| formula | space group | system | experimental value | functional | mean atomic volume [Å^3/atom] |
|---|---|---|---|---|---|
| rock-salt PbSe | - | -1.2% (110) biaxial strain | unstrained PbSe (Fm-3m): volume 28.45 Å³/atom (120 K, diffraction) | PET-OMAD-S (machine-learned potential) | 28.0 |
| NbCoRhZn | F-43m | - | - | r²SCAN | 13.9 |